DFT results

- CuScS2 in P3m1: r2SCAN theoretical min. direct gap 1.74 eV [measured: smallest direct gap 2.3 eV (optical absorption)]
- AlC2O3 in C2/m: HSE06 theoretical min. direct gap 4.34 eV
- RbTe in P-62m, No. 189: HSE06 theoretical min. direct gap 1.74 eV
- AlBaFO₄Sr₂ in I4/mcm, No. 140: HSE06 theoretical min. direct gap 6.21 eV
- RbLi2Br3 in Immm: HSE06 theoretical min. direct gap 5.51 eV
- demicheleite-(Cl) (bismuth thiochloride): HSE06 theoretical min. direct gap 2.61 eV [measured: band gap 1.89 eV (SbSI type)]
- Cr₂F₁₅Li₉ in Cm, No. 8: PBE0 theoretical min. direct gap 6.72 eV, calculated density 2.98 g/cm³
- LiNaS₅Zr₂ in C2/m, No. 12: HSE06 theoretical min. direct gap 2.14 eV
- As₃O₂PS₃ in P2₁/m, No. 11: r2SCAN+D4 theoretical min. direct gap 2.38 eV
- Ca₂CsH₆Rb in Fm-3m, No. 225: PBE theoretical min. direct gap 3.21 eV
- MgCO3 in Pnma: HSE06 theoretical min. direct gap 6.77 eV
- CaSnCl4 in C2/m: HSE06+D3 theoretical min. direct gap 3.90 eV, calculated density 2.97 g/cm³, E_compound − E_competing phases 55 meV per atom
- As₄ClNaO₆ in R3m, No. 160: HSE06 theoretical min. direct gap 4.87 eV
- AsAu₂Cs in Fd-3m, No. 227: HSEsol theoretical min. direct gap 1.85 eV, calculated density 6.00 g/cm³, E_compound − E_competing phases 114 meV per atom
- BiO₂Tl in P4mm, No. 99: HSE06 theoretical min. direct gap 3.03 eV, calculated density 8.85 g/cm³, E_compound − E_competing phases 43 meV per atom
- TlLaO2 in R-3m: HSE06 theoretical min. direct gap 2.82 eV
- boron(III) fluoride in R-3c, No. 167: r2SCAN+D4 theoretical min. direct gap 9.56 eV
- Na₂S₄SiZn in Pmn2₁, No. 31: r2SCAN+rVV10 theoretical min. direct gap 2.61 eV
- AsLiSSi in P3m1, No. 156: HSE06 theoretical min. direct gap 2.33 eV
- Bi₂CuI₃O₂ in P4/nmm, No. 129: HSE06 theoretical min. direct gap 1.00 eV
- scheelite-type thallous perrhenate, non-spin-polarized: HSE06 theoretical min. direct gap 4.69 eV, calculated density 6.45 g/cm³ [measured: TlReO4 (phase not stated): density 6.89 g/cm³]
- Ag3SnF7 in Cm: HSE06 theoretical min. direct gap 2.94 eV
- BrClK₂ in Cmc2₁, No. 36: HSEsol theoretical min. direct gap 5.75 eV, calculated density 2.44 g/cm³
- Na2CdSe2 in P2/m: r2SCAN+rVV10 theoretical min. direct gap 1.53 eV